Values from experiment

## CsLaZr6FeCl18 (P-31c, Z = 2, diffraction)
Experimental results
conventional cell volume: 1475 Å³

## Eu2Zn2As3 (C2/m, Z = 4, 173 K, diffraction)
Experimental results
conventional cell volume: 650.7 Å³